Calculated properties

[DFT (LDA)] β-ZrNCl, two-dimensional structure, 1 layer: cleavage energy = 0.22 J/m2
[DFT-HSE06] Mg2H3(BH4) (C2, no. 5): calculated least direct gap = 5.22 eV, density = 0.88 g/cm³, energy above competing phases = 47 meV/atom
[rev-vdW-DF2] TiAg (P4/nmm): formation energy = -0.04 eV/atom; vs observed: formation enthalpy -3.199 kJ/mol (powder, direct synthesis calorimetry)
[r2SCAN+rVV10] Sc3PS3 (Pm-3m): volume = 19.9 Å³/atom
[DFT-r2SCAN] AcBiO2Se (Cm, no. 8), no spin: density = 8.45 g/cm³, cohesive energy = 5.01 eV/atom
[DFT-r2SCAN] CaMg2N2 (P-3m1): calculated smallest direct gap = 2.775 eV; vs observed: band gap 3.2 eV (trigonal P-3m1, powder, 300 K, diffuse reflectance)
[DFT-r2SCAN] LiMoBeB3 (P3m1, no. 156): net magnetic moment = 0.00 μB/atom
[DFT-r2SCAN] LaAuSn (F-43m, no. 216): density = 8.93 g/cm³, cohesive energy = 4.49 eV/atom
[PW91] B2NP (P-3m1) (remark: doubtful: it includes the strain energy of another functional's geometry): formation energy = 1.20 eV/atom
[DFT-PBEsol] Ba2PdTe4 (Immm, no. 71), wavelength: 633, thickness: 10: least plasma energy over polarisations = 0.37 eV, width of the clear window above the lowest plasmon = 0.00 eV, reflectance at 633 nm = 37 %, plasmonic quality −ε1/ε2 at 633 nm = 0.00, lightness L* = 65, redness a* = 2
[r2SCAN+rVV10] Cs2PbO2 (P-1): volume = 27.6 Å³/atom
[DFT-HSE06] Hf2Br6Cl (C2, no. 5): calculated band gap = 1.64 eV
[DFT-PBE] LaBi2O4I (P4/mmm): density = 7.71 g/cm³, cohesive energy = 4.77 eV/atom
[DFT-PBEsol] RaGaReN4 (I-4, no. 82): strongest infrared line = 859 cm⁻¹, strength of the strongest infrared line = 5772 km/mol per formula unit, strength per volume of all the infrared lines = 76.22 km/mol per Å³, share of the strongest infrared line in the strength of all = 59 %, highest vibration at Γ, without the longitudinal shift = 1057 cm⁻¹
[DFT-r2SCAN] spinel ZnSc2S4: formation energy = -1.85 eV/atom
[DFT-HSE06] MgZnSbN3 (Cmc2_1, no. 36): calculated band gap = 1.71 eV